Calculated properties

crystal; space group; system; measured; functional; remark; result
potassium tin hydride K₂SnH₆; No. 225; -; -; DFT (LDA); -; "elastic constant C44 12.13 GPa; Poisson's ratio (Hill average) 0.284; longitudinal speed of sound in a polycrystal 3.530 km/s; transverse speed of sound in a polycrystal 1.938 km/s; elastic Debye temperature 269.3 K"
Cr₅Te₂Se₆; No. 12; -; -; DFT-r2SCAN; -; "sizes of spin moments (with spin-orbit coupling, Te) 0.22 μB; sizes of spin moments (with spin-orbit coupling, Se) 0.18 μB; net spin moment (with spin-orbit coupling) 14.18 μB per formula unit"
Cu₃VTe₂Se₂; No. 35; -; -; r2SCAN + spin-orbit coupling; The undoped crystal's own electrons and holes change the coefficient by 10 μV/K or more up to 10¹⁸ per cm³ at 600 K and up to 10¹⁹ at 900 K, and the second set's often at heavier doping and lower temperature too. Those values hang on the gap, and on giving electrons and holes the same relaxation time. r2SCAN usually makes a gap too narrow; "undoped conductivity over relaxation time (600 K) 0.014 ×10¹⁸ per Ω m s; undoped conductivity over relaxation time (900 K) 0.22 ×10¹⁸ per Ω m s"
ZnCm2TiO6; P21/c; -; -; r2SCAN shifted to the HSE06 gap; -; "refractive index at 589 nm (at 16° from c) 2.24; refractive index at 589 nm (at 19° from a) 2.27; refractive index at 589 nm (along b) 2.27"
La2MgPtO6; P21/c; Pt on Mg's site; -; r2SCAN with HSE06 band edges; -; "unpaired electrons (charge +2) 0.00; unpaired electrons (charge +1) 1; unpaired electrons (charge 0) 2; unpaired electrons (charge -2) 0.00"
lanthanum iridium zinc phosphide La₂Ir₄ZnP₃; No. 115; -; -; DFT-r2SCAN; -; "electrons per atom (filled shells, Zn 3d) 9.9; band centre from the Fermi level (filled shells, Zn 3d) -7.85 eV; electrons per atom (filled shells, P 3p) 3.5; band centre from the Fermi level (filled shells, P 3p) -5.31 eV"
K₂Cu₃As₄O₁₂; No. 12; -; -; r2SCAN+U; -; "mean Bader charge (K) 0.88 e; mean Bader charge (Cu) 1.27 e; mean Bader charge (As) 2.28 e; mean Bader charge (O) -1.22 e"
TaW₃S₃Se₅; No. 156; -; -; r2SCAN-L; -; density of states within about 0.4 eV of the Fermi level 0.207 states/eV per atom
wadeite-type Rb₂SnSi₃O₉; -; -; -; DFT-HSE06; -; calculated band gap 5.94 eV
gadolinium stannate; No. 227; -; -; DFT-r2SCAN; -; "density 7.67 g/cm³; energy above competing phases -91 meV/atom; cohesive energy 5.93 eV/atom"
Sc₂HfAl₃ intermetallic; No. 74; -; -; DFT-r2SCAN; -; formation energy -0.43 eV per atom
terbium iridium boride TbIr₂B₂; No. 70; -; -; DFT-r2SCAN; -; "elastic constant (C44) 43.1 GPa; elastic constant (C55) 103 GPa; elastic constant (C66) 77.2 GPa"
MgAg₃Ga₂ intermetallic; No. 65; -; -; DFT-r2SCAN; -; states at the Fermi level 0.30 per eV per atom
Ba₆Ca₃SiSb₂N₂; No. 164; -; -; r2SCAN+rVV10; the magnetic order is undecided; "largest atomic moment 0.03 μB; magnetisation 0.03 T; size of the spin polarisation at Fermi level 7 %"
Y₃Mg₃Ir₂Au intermetallic; No. 189; -; -; DFT-r2SCAN; -; "elastic constant (C11) 132 GPa; elastic constant (C12) 66.8 GPa; elastic constant (C13) 75.1 GPa; elastic constant (C33) 128 GPa; elastic constant (C44) 38.7 GPa"
orthorhombic silicon disulfide; -; Cl substituting for S (Cl_S); -; r2SCAN+rVV10 with HSE06 band edges; -; "unpaired electrons (charge +1) 0.00; unpaired electrons (charge 0) 1; unpaired electrons (charge -1) 0.00"
uranium platinum boride UPt₄B; No. 191; +1.5% (112̄0) biaxial strain, out-of-plane dimension fixed; -; PET-OMat-S (machine-learned potential); -; "energy relative to the unstrained cell 9.307 meV/atom; mean in-plane stress, positive in tension 5.782 GPa"
scandium rhodium iridium silicide ScRhIrSi₂; No. 119; -; -; PBEsol + spin-orbit coupling; -; "resistivity rise at 300 K 0.38 % per K; resistivity at 77 K 2.8 μΩ cm; resistivity of 8nm wire along best of three axes at 300 K 23 μΩ cm; current weighted mean free path at 300 K 8.4 nm; Drude lifetime at 300 K 13 fs; electronic thermal conductivity by Wiedemann Franz at 300 K 38 W/(m K)"
zinc-blende boron phosphide; No. 216; under uniaxial strain of -1% in the [110] direction; unstrained BP (F-43m): volume = 11.77 Å³/atom (diffraction); DFT-r2SCAN; -; volume 11.6 Å³ per atom
CsC₂N₅; No. 15; -; -; DFT-r2SCAN; -; "electron Frohlich coupling 14.8; hole Frohlich coupling 14.8; mean longitudinal polar phonon 15 meV"
MgIrSn intermetallic; No. 129; -; -; DFT-r2SCAN; -; "permittivity at 633 nm (ε1) 3.2; permittivity at 633 nm (ε2) 19"
In₄AlN₃Sb₂; No. 44; -; -; PET-OMat-S (machine-learned potential); -; formation energy -0.01 eV per atom
Li2Ba2CeO5; C2/m; -; -; DFT-r2SCAN; -; "electron mass (along b) 9.3 m_e; electron mass (along a) 31 m_e"
Ti₈Rh₇Al₁₅ intermetallic; No. 44; -; -; DFT-r2SCAN; -; states at the Fermi level 0.54 per eV per atom
zirconium indium nitride Zr₃InN₂; No. 194; -; -; r2SCAN+D3(BJ)-ATM; -; density of states within about 0.4 eV of the Fermi level 0.468 states/eV per atom
cubic perovskite cesium germanium bromide; -; -; -; DFT-HSE06; -; volume 34.5 Å³ per atom
chalcopyrite copper gallium diselenide; -; Se vacancy (V_Se); -; DD-RSH-CAM; -; "zero phonon line (hole capture at charge -1) 1.62 eV; relaxation energy (hole capture at charge -1) 0.65 eV; emission peak if radiative (hole capture at charge -1) 0.97 eV; emission width at 300 K (hole capture at charge -1) 0.44 eV"
Ga2Si2O7; P21/c; -; -; DFT-HSE06; -; calculated least direct gap 5.86 eV
lawsonite (CaAl₂Si₂O₇(OH)₂·H₂O); No. 63; -; -; PET-OMat, Reuss's bound at 300 K, on a structure that the potential relaxed and DFT didn't; -; bulk modulus 110 GPa
AlTiV2O6; R3; -; -; r2SCAN+U; -; largest spin moment within a sphere 1.97 μB
TiNbNiAu intermetallic; No. 99; -; -; DFT-r2SCAN; -; "states at the Fermi level per eV per atom of its element (Ti 3d) 0.57; states at the Fermi level per eV per atom of its element (Nb 4d) 0.53; states at the Fermi level per eV per atom of its element (Ni 3d) 0.31; states at the Fermi level per eV per atom of its element (Au 5d) 0.050"
silver magnesium gallium telluride AgMgGaTe₃; No. 8; -; -; r2SCAN+rVV10; -; "hole mass (along b) 0.21 m_e; hole mass (at 3° from c) 1.4 m_e; hole mass (at 3° from the normal to the bc plane) 12 m_e"